With DFT-r2SCAN, we obtain for Tl in Fm-3m an energy above hull of 18 meV/atom, a cohesive energy of 2.07 eV/atom, a states at Fermi level of 0.59 per eV per atom, an unenhanced Sommerfeld coefficient of 1.40 mJ/(mol K²), a density of 11.39 g/cm³ and a formation energy with spin-orbit coupling of 0.012 eV/atom. Experiment gives Tl (P63/mmc) a cohesive energy of 1.87 eV per atom (sublimation energy). Experiment gives Tl (hex, P63/mmc) a density of 11.85 g/cm³. Experiment gives Tl (α, A3, P63/mmc) a Sommerfeld coefficient of 1.47 mJ/(mol K²).

With DFT-r2SCAN, we obtain for NbCo2Rh in P4/mmm an energy above hull of 42 meV/atom, a cohesive energy of 5.53 eV/atom, a states at Fermi level of 0.65 per eV per atom, an unenhanced Sommerfeld coefficient of 6.12 mJ/(mol K²) and a density of 10.02 g/cm³.

Calculations on ZrNiPdGa in F$\bar{4}$3m, no. 216 with DFT-r2SCAN yield an energy above hull of 100 meV/atom, a cohesive energy of 4.93 eV/atom, a states at Fermi level of 0.72 per eV per atom, an unenhanced Sommerfeld coefficient of 6.84 mJ/(mol K²) and a density of 8.85 g/cm³.

With DFT-r2SCAN, we obtain for Ag$_2$Au$_5$ in C2/c, no. 15 an energy above hull of 13 meV/atom, a cohesive energy of 3.31 eV/atom, a states at Fermi level of 0.27 per eV per atom, an unenhanced Sommerfeld coefficient of 4.55 mJ/(mol K²), a density of 16.29 g/cm³ and a formation energy with spin-orbit coupling of -0.045 eV/atom.

Calculations on Hf$_2$ZrNbN$_4$ in P2/m, no. 10 with DFT-r2SCAN yield an energy above hull of 74 meV/atom, a cohesive energy of 7.23 eV/atom, a states at Fermi level of 0.35 per eV per atom, an unenhanced Sommerfeld coefficient of 6.64 mJ/(mol K²), a density of 10.75 g/cm³ and a formation energy with spin-orbit coupling of -1.723 eV/atom.

Calculations on MgPd2Zn2 in P4/mbm with DFT-r2SCAN yield an energy above hull of 48 meV/atom, a cohesive energy of 3.09 eV/atom, a states at Fermi level of 0.35 per eV per atom, an unenhanced Sommerfeld coefficient of 4.10 mJ/(mol K²) and a density of 8.02 g/cm³.

With DFT-r2SCAN, we obtain for V8CN2 in C2/m an energy above hull of 84 meV/atom, a cohesive energy of 5.64 eV/atom, a states at Fermi level of 0.61 per eV per atom, an unenhanced Sommerfeld coefficient of 15.7 mJ/(mol K²) and a density of 6.02 g/cm³.

With DFT-r2SCAN, we obtain for LaNiAs$_2$ in P4/nmm, no. 129 an energy above hull of 71 meV/atom, a cohesive energy of 4.58 eV/atom, a states at Fermi level of 0.83 per eV per atom, an unenhanced Sommerfeld coefficient of 7.80 mJ/(mol K²) and a density of 7.05 g/cm³.

Calculations on gamma-Cu$_9$Al$_4$ with DFT-r2SCAN yield an energy above hull of 0.0 meV/atom, a cohesive energy of 4.03 eV/atom, a states at Fermi level of 0.22 per eV per atom, an unenhanced Sommerfeld coefficient of 6.6 mJ/(mol K²) and a density of 7.04 g/cm³. In experiments on it, the density is 6.65 g/cm³ (γ).

With DFT-r2SCAN, we obtain for Mg$_8$CuAu$_2$ in C2/m, no. 12 an energy above hull of 49 meV/atom, a cohesive energy of 2.51 eV/atom, a states at Fermi level of 0.30 per eV per atom, an unenhanced Sommerfeld coefficient of 7.7 mJ/(mol K²), a density of 5.12 g/cm³ and a formation energy with spin-orbit coupling of -0.304 eV/atom.

Calculations on Sc$_3$Zn$_4$Si$_2$ in P$\bar{6}$2m, no. 189 with DFT-r2SCAN yield an energy above hull of 0.0 meV/atom, a cohesive energy of 3.64 eV/atom, a states at Fermi level of 0.32 per eV per atom, an unenhanced Sommerfeld coefficient of 6.84 mJ/(mol K²) and a density of 5.09 g/cm³.

With r2SCAN+rVV10, we obtain for Na2U2HfTe6 in C2/m an energy above hull of 35 meV/atom, a cohesive energy of 4.35 eV/atom, a states at Fermi level of 0.08 per eV per atom, an unenhanced Sommerfeld coefficient of 2.1 mJ/(mol K²), a density of 6.67 g/cm³ and a formation energy with spin-orbit coupling of -1.053 eV/atom.

With DFT-r2SCAN, we obtain for CaGa4 in I4/mmm an energy above hull of 0.0 meV/atom, a cohesive energy of 3.11 eV/atom, a states at Fermi level of 0.15 per eV per atom, an unenhanced Sommerfeld coefficient of 1.75 mJ/(mol K²) and a density of 5.34 g/cm³.

With DFT-r2SCAN, we obtain for BaPdAu$_{11}$ in C2/m, no. 12 an energy above hull of 11 meV/atom, a cohesive energy of 3.61 eV/atom, a states at Fermi level of 0.28 per eV per atom, an unenhanced Sommerfeld coefficient of 8.6 mJ/(mol K²), a density of 15.78 g/cm³ and a formation energy with spin-orbit coupling of -0.240 eV/atom.

Calculations on Ti$_4$Nb$_4$Pt in Fmmm, no. 69 with DFT-r2SCAN yield an energy above hull of 91 meV/atom, a cohesive energy of 5.79 eV/atom, a states at Fermi level of 1.00 per eV per atom, an unenhanced Sommerfeld coefficient of 21.33 mJ/(mol K²), a density of 8.15 g/cm³ and a formation energy with spin-orbit coupling of -0.219 eV/atom.

Calculations on Y2Fe2Co15 in R-3m with DFT-r2SCAN yield an energy above hull of 18 meV/atom, a cohesive energy of 4.75 eV/atom, a states at Fermi level of 0.66 per eV per atom, an unenhanced Sommerfeld coefficient of 29.4 mJ/(mol K²) and a density of 8.08 g/cm³.

With DFT-r2SCAN, we obtain for Ca$_5$Ag$_3$ in I4/mcm, no. 140 an energy above hull of 0.0 meV/atom, a cohesive energy of 2.64 eV/atom, a states at Fermi level of 0.64 per eV per atom, an unenhanced Sommerfeld coefficient of 12.08 mJ/(mol K²) and a density of 3.68 g/cm³.

With r2SCAN+rVV10, we obtain for Ba2GaGeAs in Pmmn an energy above hull of 44 meV/atom, a cohesive energy of 3.83 eV/atom, a states at Fermi level of 0.06 per eV per atom, an unenhanced Sommerfeld coefficient of 0.75 mJ/(mol K²) and a density of 5.23 g/cm³.

Calculations on Hf$_3$Pt$_5$ in P4/mmm, no. 123 with DFT-r2SCAN yield an energy above hull of 19 meV/atom, a cohesive energy of 7.11 eV/atom, a states at Fermi level of 0.38 per eV per atom, an unenhanced Sommerfeld coefficient of 7.12 mJ/(mol K²), a density of 17.99 g/cm³ and a formation energy with spin-orbit coupling of -1.144 eV/atom.

Calculations on SrSn$_4$ in Cmcm, no. 63 with DFT-r2SCAN yield an energy above hull of 69 meV/atom, a cohesive energy of 3.26 eV/atom, a states at Fermi level of 0.46 per eV per atom, an unenhanced Sommerfeld coefficient of 5.45 mJ/(mol K²), a density of 6.44 g/cm³ and a formation energy with spin-orbit coupling of -0.293 eV/atom. Measurements on SrSn4 (Cmcm) find a Sommerfeld coefficient of 9.7 mJ/(mol K²) (roughly, from the low-temperature heat capacity, on a single crystal).

Calculations on ScTi3Zn4 in P4/mmm with DFT-r2SCAN yield an energy above hull of 37 meV/atom, a cohesive energy of 3.26 eV/atom, a states at Fermi level of 0.33 per eV per atom, an unenhanced Sommerfeld coefficient of 6.16 mJ/(mol K²) and a density of 5.77 g/cm³.

Calculations on Nb$_3$Cu$_2$N in P4$_1$32, no. 213 with DFT-r2SCAN yield an energy above hull of 43 meV/atom, a cohesive energy of 5.82 eV/atom, a states at Fermi level of 0.73 per eV per atom, an unenhanced Sommerfeld coefficient of 10.26 mJ/(mol K²) and a density of 8.53 g/cm³.

With DFT-r2SCAN, we obtain for VWMn2 in P4/mmm an energy above hull of 157 meV/atom, a cohesive energy of 4.74 eV/atom, a states at Fermi level of 0.77 per eV per atom, an unenhanced Sommerfeld coefficient of 7.28 mJ/(mol K²), a density of 10.66 g/cm³ and a formation energy with spin-orbit coupling of 0.039 eV/atom.

With DFT-r2SCAN, we obtain for ZrCrP in Pnma, no. 62 an energy above hull of 21 meV/atom, a cohesive energy of 5.20 eV/atom, a states at Fermi level of 0.26 per eV per atom, an unenhanced Sommerfeld coefficient of 1.86 mJ/(mol K²) and a density of 6.27 g/cm³.